Q: What does r2SCAN+rVV10 give for Cs2Ag2TiS4 (space group P42/mcm, no. 132) (300 K)?
A: The a-axis lattice thermal conductivity of a single 100 nm grain is 0.87 W m-1 K-1, the b-axis lattice thermal conductivity of a single 100 nm grain is 0.87 W m-1 K-1 and the lattice thermal conductivity along the c axis within a single 100 nm grain is 0.51 W m-1 K-1.

Task: estimate the r2SCAN with HSE06 band edges result for Li on Be's site in BeCN2 (space group I-42d) (remark: further charges may be stable).
Answer: PL FWHM (300 K, electron capture, initial charge 0) 0.67 eV

Q: What does DFT (r2SCAN) give for SrCa3Ge2 (space group Pmc21) (remark: without LO-TO splitting)?
A: The maximum zone-center phonon frequency (no LO-TO splitting) is 219 1/cm.

Task: estimate the DFT (r2SCAN) result for Nb6PtGa (space group I4/mmm).
Answer: bare Drude plasma energy 3.85 eV, minimum principal-axis bare plasma energy ħω_p,min 3.63 eV, position of the lowest plasmon resonance 20.30 eV, localised surface plasmon Q factor (−ε1/ε2) for 633 nm light 0.16, solar absorptance of an opaque sample 36 % and T_vis of a 10 nm film 17 %

Task: estimate the r2SCAN with HSE06 band edges result for an O atom occupying a P lattice site (OP) in IrPTe (space group Pbca, no. 61).
Answer: emission FWHM at room temperature for hole capture in charge state 0 0.23 eV

Q: What does r2SCAN+rVV10 with HSE06 band edges give for the interface between Ta(110) and Si3N4(10−10) (β-silicon nitride type)?
A: The barrier height ΦBn is 2.81 eV.

Q: What does r2SCAN+rVV10 give for C16H12N6O6 (space group P21/c, no. 14)?
A: The mean atoms-in-molecules (AIM) charge on C is 0.66 e, the mean atoms-in-molecules (AIM) charge on H is 0.39 e, the mean atoms-in-molecules (AIM) charge on O is -1.22 e and the mean atoms-in-molecules (AIM) charge on N is -1.32 e.

Q: What does r2SCAN and r2SCAN+rVV10 give for Mo2Se3S (space group P3m1, no. 156)?
A: The electronic contribution to the dielectric constant is 12.7, the lattice contribution to the static dielectric constant is 0.27, the RI is 3.56, the double refraction is 1.408, the sub-gap reflectivity R is 0.315 and the αel is 22.8 Å³ per formula unit.

Q: What does DFT (r2SCAN) give for wurtzite-derived MgGeN2 (remark: signs depend on the cell's orientation)?
A: The piezoelectric matrix element d15 (strain-charge form) is -5.3 pC/N, the piezoelectric matrix element d24 (strain-charge form) is -3.1 pC/N, the piezoelectric matrix element d31 (strain-charge form) is -1.7 pC/N, the piezoelectric matrix element d32 (strain-charge form) is -3.8 pC/N and the piezoelectric matrix element d33 (strain-charge form) is 6.1 pC/N.

Q: What does hybrid DFT (HSE06) give for TlAgTcCl6 (space group P-31c)?
A: The computed direct gap Eg^dir is 2.34 eV.

Q: What does r2SCAN+rVV10 give for RbLiSm2S4 (space group Cmcm, no. 63) (remark: 4f levels left out)?
A: The distance to the convex hull is 0.0 meV per atom and the density is 4.36 g/cm3.

Task: estimate the QSGW result for MgZnO2 (space group P-4m2) (at 4.5 GPa).
Answer: computed E_gap 5.7 eV
In the lab, MgZnO2 (alloy, P63mc) shows a band gap of 4.5 eV (film).

Q: What does r2SCAN+rVV10 give for Cs3RbW2S8 (space group P-3m1, no. 164)?
A: The mean atoms-in-molecules (AIM) charge on Cs is 0.85 e, the mean atoms-in-molecules (AIM) charge on Rb is 0.81 e, the mean atoms-in-molecules (AIM) charge on W is 1.86 e and the mean atoms-in-molecules (AIM) charge on S is -0.89 e.

Task: estimate the r2SCAN+rVV10 result for Ta2BSe2 (space group R-3m, no. 166).
Answer: formation enthalpy -0.9 eV/atom

Task: estimate the DFT (r2SCAN) result for MgMn2Hg2Te5 (space group Cm, no. 8) (cell parameters taken from MgCd2Hg2Te5).
Answer: largest local magnetic moment (spin contribution) 4.442 μB

Task: estimate the EAM (force field) result for CoNiAl3 (space group P3m1, no. 156).
Answer: formation energy referenced to the P-3m1 phases of Co2Al3 and Ni2Al3 0.604 meV per atom